First-principles data

crystal	space group	case	expt.	method	result
tetragonal Al₂MgTe₄	I4̄	-	-	PBEsol	calculated smallest direct gap 2.136 eV
Pa3̄ MgTe₂ (100) covered by Fm3̄m BaS (100)	-	-	-	r²SCAN+rVV10	W_sep 0.330 J m-2; shortest nearest-neighbour distance across the interface 2.91 Å; interface dipole barrier -1.03 eV
triclinic CaCo₂O₈P₂	P1̄	-	-	HSE06	calculated direct gap Eg^dir 5.10 eV
monoclinic Ag₂Ba₂Mg	C2/m	-	-	r2SCAN	Mg-site Vzz 0.39 ×10²¹ V/m²; EFG asymmetry parameter η at the Mg site 0.93; Mg quadrupolar coupling magnitude 1.90 MHz; highest pure quadrupole resonance frequency of magnesium 0.507 MHz
tetragonal Ge₃In	I4/mmm	-	-	r²SCAN-L	electronic density of states near the Fermi level (within about 0.4 eV) 0.522 states/eV per atom
orthorhombic MoPt₅	Cmmm	-	-	r2SCAN	imaginary dielectric function ε2 (interband only) at 3 eV 21; imaginary dielectric function ε2 (interband only) at 5 eV 6.1
MnP-type IrSi	Pnma	-	volume 13.99 Å³/atom (diffraction)	PBEsol	average volume per atom 14.0 Å3/atom
monoclinic Br₈PbSn₂Sr	P2/m	-	-	r²SCAN+rVV10	E_f -1.23 eV/atom
orthorhombic MgN₂Ti	Pnma	electrons	-	HSE06 + spin-orbit coupling	thermoelectric power at 900 K and a carrier density of 1e+18 cm⁻³ -639 uV/K; thermoelectric power at 900 K and a carrier density of 1e+19 cm⁻³ -441 uV/K; thermoelectric power at 900 K and a carrier density of 1e+20 cm⁻³ -247 uV/K; thermoelectric power at 900 K and a carrier density of 1e+21 cm⁻³ -92 uV/K
orthorhombic Pt₅Y₃	Cmmm	-	-	r2SCAN	4d orbital population per Y atom (occupied states) 2.0; normalized first moment of the occupied Y 4d projected density of states about EF -3.40 eV; 5d orbital population per Pt atom (occupied states) 9.0; normalized first moment of the occupied Pt 5d projected density of states about EF -3.22 eV
monoclinic InO₆TeZn₂	C2/c	-	-	r2SCAN	energy above hull (E_hull) 119 meV atom⁻¹; cohesive energy 3.88 eV/atom; density ρ 6.14 g/cc; heat of formation with spin-orbit effects included -1.407 eV/atom
orthorhombic K₂Mn₃Po₄	Ibam	-	-	HSE06	calculated bandgap 2.03 eV
Gd4Hf3O12	P-1	at 600 K	-	r2SCAN	κL 3.5 W/mK; κL (isotopically pure) 3.5 W/mK; lattice thermal conductivity κL for 100 nm grains 2.7 W/mK; lattice thermal diffusivity 1.2 mm²/s; isochoric heat capacity Cv 2.87 MJ/(m³ K); heat-capacity-weighted anharmonic linewidth (% of frequency) 4.3
trigonal In₁₁Se₃₆Si₁₂Tl	P321	-	-	HSE06+D3	calculated band gap including spin-orbit coupling 1.31 eV; density ρ 5.44 g/cc; energy relative to the most stable decomposition products 20 meV atom⁻¹
orthorhombic NiPtSi₂	Pmn2₁	-	-	BEEF-vdW	calculated bandgap 0.00 eV
Cs2Zn3PuF12	C2/m	-	-	r²SCAN+U	magnetic polarization J 0.15 T